First-principles data

With DFT-r2SCAN, we obtain for the (201̄) surface plane of As3 Mn4 [C2/m, #12] (outermost layer Mn, subsurface As) a work function of 4.6 eV.
With DFT-r2SCAN, we obtain for Mn5 Ta1 V4 [P4/mmm, #123] a states at Fermi level with spin-orbit coupling of 0.52 per eV per atom and a cohesive energy with spin-orbit coupling of 4.40 eV/atom.
With DFT-r2SCAN, we obtain for Rh5 Zn1 [C2/m, #12] a bulk modulus of 250 GPa.
Calculations on C3 Ca2 [C2/m, #12] with r²SCAN+rVV10 yield a formation energy of -0.3 eV/atom.
Calculations on Dy1 O4 V1 [I4₁/amd, #141] with DFT-r2SCAN yield an elastic constant (C11) of 265 GPa, an elastic constant (C12) of 50.8 GPa, an elastic constant (C13) of 90.6 GPa, an elastic constant (C33) of 331 GPa, an elastic constant (C44) of 49.8 GPa and an elastic constant (C66) of 18.2 GPa. When Dy1 O4 V1 (I41/amd) is measured, the C11 is 242 GPa (tetragonal I4_1/amd, 298 K, Brillouin scattering), the C12 is 50 GPa and the C66 is 15 GPa (tetragonal I4_1/amd, 298 K, Brillouin scattering).
With DFT-r2SCAN, we obtain for Ca5 In1 Pd4 [P4/mmm, #123] an electrons per atom (filled shells, Pd 4d) of 9.7, a band centre from the Fermi level (filled shells, Pd 4d) of -2.76 eV, an electrons per atom (filled shells, In 5s) of 1.5, a band centre from the Fermi level (filled shells, In 5s) of -5.20 eV, an electrons per atom (filled shells, In 5p) of 2.7 and a band centre from the Fermi level (filled shells, In 5p) of -1.62 eV.
Calculations on Ca3 Ga8 Pd3 [C2/m, #12] with DFT-r2SCAN yield a states at the Fermi level per eV per atom of its element (Ca 3d) of 0.25, a states at the Fermi level per eV per atom of its element (Pd 4d) of 0.17, a states at the Fermi level per eV per atom of its element (Ga 4s) of 0.046 and a states at the Fermi level per eV per atom of its element (Ga 4p) of 0.28.
Calculations on Ag5 Ba6 Ga1 [Immm, #71] with DFT-r2SCAN yield a formation energy of -0.3 eV/atom.
Calculations on Au5Ga2Ge2 [C2/m] with DFT-r2SCAN yield a plasma frequency of 5.49 eV, a rms Fermi velocity of 7.91 ×10⁵ m/s, a resistivity times mean free path of 13.9 ×10⁻¹⁶ Ω m², a lowest plasma frequency of 4.86 eV, a highest plasma frequency of 5.93 eV and a resistivity times mean free path along best axis of 12.5 ×10⁻¹⁶ Ω m².
With PET-MAD-S 1.6+D3(BJ) (machine-learned potential), we obtain for RbRhO2 [R-3m] a shear modulus (Hill average) of 72.10 GPa, a Young's modulus (Hill average) of 183.2 GPa, an elastic constant C11 of 266.8 GPa, an elastic constant C12 of 85.27 GPa, an elastic constant C13 of 74.21 GPa and an elastic constant C33 of 208.2 GPa.
Calculations on Cl2 Hg1 O2 Sn1 Sr1 [Cm, #8] with MACE-MPA-0 (machine-learned potential) yield a lowest optical phonon at the zone centre (negative if imaginary) of 58.25 cm⁻¹.
With r²SCAN+SOC, we obtain for electrons in CuGa3As2Te2 [P-4m2] (remark: The undoped crystal's own electrons and holes change the coefficient by 10 μV/K or more up to 10¹⁸ per cm³ at 600 K and up to 10¹⁹ at 900 K, and the second set's often at heavier doping and lower temperature too. Those values hang on the gap, and on giving electrons and holes the same relaxation time. r2SCAN usually makes a gap too narrow. HSE06 gives these bands a gap of 0.80 eV) a Seebeck coefficient at 900 K (doping 1e+18 per cm³) of -193 μV/K, a Seebeck coefficient at 900 K (doping 1e+19 per cm³) of -260 μV/K and a Seebeck coefficient at 900 K (doping 1e+20 per cm³) of -160 μV/K.